{"formula": "HgIF", "sg": "P4/nmm, No. 129", "xc": "r²SCAN+rVV10", "theoretical density [g/cc]": 6.62, "energy relative to competing phases [meV per atom]": 105, "cohesive energy [eV atom⁻¹]": 1.92}
{"formula": "Pd", "sg": "Fm-3m", "xc": "DFT-PBEsol", "bulk modulus [GPa]": 204, "measured": "bulk modulus = 180.8 GPa (298 K, isothermal)"}
{"formula": "TiTaCu2", "sg": "P4/mmm", "case": "on the lattice of TiTaRu2", "xc": "PET-OMat-S (machine-learned potential)", "remark": "without LO-TO splitting", "ω_max(Γ) [1/cm]": 205}
{"formula": "Ag3Pb", "sg": "Pm-3m", "xc": "DFT-PBEsol", "isotropic shear modulus μ (Hill approximation) [GPa]": 19.98, "Young's modulus (Voigt–Reuss–Hill average) [GPa]": 55.68, "maximum zone-centre phonon frequency ω_max of the modelled cell [1/cm]": 131.2, "ΔE_mix vs. Fm-3m Pb and Fm-3m Ag [meV per atom]": 94.33, "Poisson's ratio (Hill)": 0.394, "isotropic aggregate VP [km/s]": 3.152}
{"formula": "Be4Al3B4", "sg": "I4/mmm, No. 139", "xc": "DFT-PBEsol", "theoretical density [g/cc]": 2.77, "N(EF) [per eV per atom]": 0.15}
{"formula": "Zr2TaCN2", "sg": "P-3m1", "xc": "DFT-r2SCAN", "heat of formation [eV atom⁻¹]": -1.35}
{"formula": "α-Ti", "sg": "P63/mmc", "case": "+1.6% biaxial strain in the (0001) plane", "xc": "AM05", "V/N [Å^3/atom]": 17.1, "measured": "unstrained Ti (P63/mmc): volume = 17.66 Å³/atom (diffraction)"}
{"formula": "CsVO2(SeO3)", "sg": "P2_1, No. 4", "xc": "DFT-r2SCAN", "calculated minimum direct band gap [eV]": 3.39}
{"formula": "Au3AlGa2Te6", "sg": "Cm, No. 8", "xc": "DFT-PBE", "remark": "doubtful: it includes the strain energy of another functional's geometry", "heat of formation [eV atom⁻¹]": -0.19}
{"formula": "GeSb2Se4", "sg": "R3m, No. 160", "case": "nanosheet, 1L", "xc": "DFT (LDA)", "cleavage energy [J/m²]": 0.38}
{"formula": "Ni2AuAg", "sg": "Pmm2, No. 25", "case": "ε = -3% along [100], all other strain components zero", "xc": "MACE-MPA-0 (machine-learned potential)", "energy relative to the unstrained structure [meV per atom]": 9.798, "uniaxial stress σ (positive in tension) [GPa]": -7.682}
{"formula": "PdCl2", "sg": "Pmma", "xc": "DFT-PBE", "magnetic moment per atom [μB per atom]": 0.00}
{"formula": "AlNbCP", "sg": "P3m1, No. 156", "xc": "vdW-DF-C09", "DOS near EF (about ±0.2 eV) [states/eV per atom]": 0.350, "Fermi velocity averaged over the Fermi surface [10⁵ m/s]": 5.345}
{"formula": "LaBiTe3", "sg": "C2/m, No. 12", "xc": "DFT-HSE06", "calculated minimum direct band gap [eV]": 1.16}
{"formula": "Cs4Fe3F10", "sg": "Cmce", "xc": "r²SCAN+U", "V/N [Å^3/atom]": 18.9, "measured": "volume = 19.10 Å³/atom (diffraction)"}
{"formula": "MnRuAs", "sg": "Ima2, No. 46", "xc": "DFT-r2SCAN", "heat of formation [eV atom⁻¹]": -0.39}
{"formula": "SbTeI", "sg": "P3m1", "xc": "DFT-r2SCAN", "electronic part of the relative permittivity at the r²SCAN level": 12.91}
{"formula": "RuCuGa2", "sg": "P4/mmm, No. 123", "xc": "DFT-r2SCAN", "V/N [Å^3/atom]": 13.4}
{"formula": "CaNiBN", "sg": "P4/nmm", "xc": "DFT-r2SCAN", "resistivity ρ at 300 K [μΩ-cm]": 47.8}
{"formula": "InAlTe3", "sg": "Cc, No. 9", "xc": "r²SCAN+rVV10", "theoretical density [g/cc]": 5.14, "energy relative to competing phases [meV per atom]": -1, "cohesive energy [eV atom⁻¹]": 3.25}
{"formula": "IrRh3", "sg": "Pm-3m, No. 221", "xc": "PET-OMAD-S (machine-learned potential)", "heat of formation [eV atom⁻¹]": -0.01}
{"formula": "Sc3In5Sn4", "sg": "Pmmm, No. 47", "xc": "DFT-r2SCAN", "bulk modulus [GPa]": 65}
{"formula": "NaNGeO", "sg": "R3m, No. 160", "xc": "HSE06@PBE", "calculated band-gap energy [eV]": 1.50}
{"formula": "cubic perovskite CsHgF3", "sg": "Pm-3m, No. 221", "case": "under an applied pressure of 5 GPa", "xc": "DFT-r2SCAN", "cell length a [Å]": 4.493, "theoretical density [g/cc]": 7.151, "mean NN distance [Å]": 2.432, "minimum first-shell distance around F [Å]": 2.246, "longest center-to-vertex distance in the F coordination polyhedron [Å]": 2.246, "change in cell volume [%]": -6.664, "measured": "CsHgF3 (Pm-3m) at ambient pressure: a = 4.57 Å (diffraction)"}